{"compound": "MgCdS2", "space_group": "R3m", "system": "neutral S vacancy, site 3a at 0 0 0.88, S-rich", "method": "r²SCAN", "unrelaxed formation energy [eV]": 3.92, "change of net moment [μB]": 0.0}
{"compound": "P21/c tantalum oxynitride (100)/Pca21 hafnium oxide (100) heterojunction", "method": "r2SCAN+rVV10 with HSE06 band edges", "valence offset (film less substrate) [eV]": 1.31, "conduction offset (film less substrate) [eV]": -1.66}
{"compound": "W8Mn", "space_group": "No. 139", "method": "r²SCAN", "width of hyperbolic range [eV]": 0.00, "mean interband ε2 from 800 to 2500 nm": 51}
{"compound": "Ba2RhSbO6", "space_group": "No. 225", "method": "r²SCAN", "interband onset [eV]": 2.35, "sunlight absorbed by an opaque piece [%]": 83, "daylight through a 10 nm film [%]": 83, "mean interband ε2 from 800 to 2500 nm": 0.49}
{"compound": "Nb2Ru5GeB2", "space_group": "No. 127", "method": "r²SCAN", "plasma frequency [eV]": 3.40, "rms Fermi velocity [×10⁵ m/s]": 4.32, "resistivity times mean free path [×10⁻¹⁶ Ω m²]": 19.5, "lowest plasma frequency [eV]": 1.53, "highest plasma frequency [eV]": 5.47, "resistivity times mean free path along best axis [×10⁻¹⁶ Ω m²]": 7.94}
{"compound": "ICl", "space_group": "Cmcm", "method": "optB88-vdW", "remark": "doubtful: it relaxed to a cell whose proportions differ from the given one's by over 8%; without LO-TO splitting", "highest zone-center phonon frequency [cm⁻¹]": 233}
{"compound": "Sn0.25Ni0.75O", "space_group": "No. 1", "system": "disordered solid solution", "method": "r2SCAN+U", "remark": "The cell didn't keep the structure that is given, since its atoms moved up to 2.6 Å from their sites and it was strained by 18%, so its values are those of a distorted form", "volume [Å³ per atom]": 11.2}
{"compound": "CoPd3", "space_group": "No. 123", "method": "r²SCAN", "formation energy [eV per atom]": -0.02}
{"compound": "BaTaReO7", "space_group": "No. 148", "method": "r²SCAN", "bulk modulus [GPa]": 71}
{"compound": "AgAu3Sn2", "space_group": "No. 63", "method": "r²SCAN", "nearest neighbours (Au–Sn) [Å]": 2.79, "nearest neighbours (Ag–Au) [Å]": 2.84}
{"compound": "GaAlAsSb", "space_group": "No. 25", "method": "HSE06", "remark": "doubtful: it includes the strain energy of another functional's geometry", "formation energy [eV per atom]": -0.37}
{"compound": "Ga2AlN3", "space_group": "No. 119", "system": "uniaxially strained by -0.8% along [110]", "method": "GGA-PBEsol", "volume [Å³ per atom]": 11.0}
{"compound": "Rb3Mg2CdF9", "space_group": "No. 164", "method": "r2SCAN shifted to the HSE06 gap", "onset of direct absorption at 1 per μm [eV]": 8.09, "computed onset above band gap [eV]": 0.40, "onset of direct absorption at 10 per μm [eV]": 8.46, "direct absorption at 589 nm [per μm]": 0.00, "efficiency of an ideal solar cell 0.5 μm thick by direct absorption [%]": 0.0}
{"compound": "KPbPS4", "space_group": "P21/m", "method": "r2SCAN+rVV10", "volume [Å³ per atom]": 25.2, "experiment": "KPbPS4 (Pnma): volume = 26.24 Å³/atom (diffraction)"}
{"compound": "Mg2ZnGa5", "space_group": "No. 65", "method": "HSE06", "lowest optical phonon at the zone centre (negative if imaginary) [cm⁻¹]": 22.80}
{"compound": "MgTi2O4", "space_group": "No. 227", "system": "-2.4% isotropic strain within the (111) plane", "method": "LDA", "density of states within about 0.4 eV of the Fermi level [states/eV per atom]": 0.570}
{"compound": "Y3CoRh", "space_group": "No. 11", "method": "r²SCAN", "mean Bader basin volume (Y) [Å³]": 18.4, "mean Bader basin volume (Co) [Å³]": 23.7, "mean Bader basin volume (Rh) [Å³]": 37.2}
{"compound": "BaCaS2", "space_group": "No. 166", "system": "cell parameters taken from SrCaS2", "method": "TASK", "computed band gap [eV]": 3.21}
{"compound": "LaIrGeSi2", "space_group": "No. 107", "method": "r²SCAN", "computed band gap [eV]": 0.00}
{"compound": "B2 LaMg", "space_group": "No. 221", "method": "r²SCAN", "highest phonon energy [meV]": 25}
{"compound": "amorphous La58Si37Ti5 oxynitride with 17% N", "method": "r²SCAN", "remark": "a learned potential made the glass", "formation energy [eV/atom]": -3.075}
{"compound": "Y4SnTeSe2", "space_group": "No. 10", "method": "r2SCAN+rVV10", "elastic constant (C46) [GPa]": 23.1}
{"compound": "Nb2WFe", "space_group": "No. 123", "method": "r²SCAN", "net magnetic moment [μB per atom]": 0.31}
{"compound": "Cu2(NO3)4·5H2O", "space_group": "No. 15", "method": "r2SCAN+rVV10", "energy above hull [meV/atom]": 0.0, "cohesive energy [eV/atom]": 3.75, "density [g/cm³]": 2.57, "experiment": "Cu(NO3)2(H2O)2.5 (alloy, C2/c): density = 2.38 g/cm³ (single crystal, X-ray density, X-ray diffraction)"}
{"compound": "BaMn2Bi2", "space_group": "No. 139", "method": "r2SCAN+rVV10", "electron density of states mass [m_e]": 0.77, "effective density of conduction states at 300 K [per cm³]": 1.7e+19, "distance to the next conduction band of its spin [eV]": 0.02, "hole mass [m_e]": 0.58, "hole density of states mass [m_e]": 1.5, "effective density of valence states at 300 K [per cm³]": 4.7e+19}
{"compound": "Ba3InBi3", "space_group": "Cmce", "method": "r2SCAN+rVV10 shifted to the HSE06 gap", "computed onset above band gap [eV]": 0.38, "onset of direct absorption at 10 per μm [eV]": 1.49, "direct absorption at 589 nm [per μm]": 29, "efficiency of an ideal solar cell 0.5 μm thick by direct absorption [%]": 10.4}
{"compound": "film of Zr6FeAl2 on CdZnTe2 (110)", "method": "r2SCAN with HSE06 band edges", "remark": "this method failed its lab check", "electron barrier [eV]": 0.13, "hole barrier [eV]": 1.35}
{"compound": "Pt2Ni2Cu5Al", "space_group": "No. 5", "method": "GGA-PBEsol", "elastic Debye temperature [K]": 342.9}
{"compound": "Ag2AlBSe4", "space_group": "No. 82", "method": "DD-RSH-CAM with spin-orbit coupling", "computed band gap [eV]": 2.78}
{"compound": "Na6CoSe4", "space_group": "No. 186", "method": "r²SCAN", "mean Bader charge (Na) [e]": 0.84, "mean Bader charge (Co) [e]": 0.73, "mean Bader charge (Se) [e]": -1.44}
{"compound": "Pd7ZnAs2Te2", "space_group": "No. 139", "system": "Bi dopant on an As site, sublattice concentration 1/4", "method": "LDA", "density of states within about 0.4 eV of the Fermi level [states/eV per atom]": 0.434}
{"compound": "CaCu4Al8", "space_group": "No. 139", "method": "r²SCAN", "unscreened plasma energy of free electrons [eV]": 4.60, "lowest plasmon [eV]": 15.76, "plasmonic quality −ε1/ε2 at 633 nm": 0.12, "sunlight absorbed by an opaque piece [%]": 32, "daylight through a 10 nm film [%]": 10, "width of hyperbolic range [eV]": 0.00}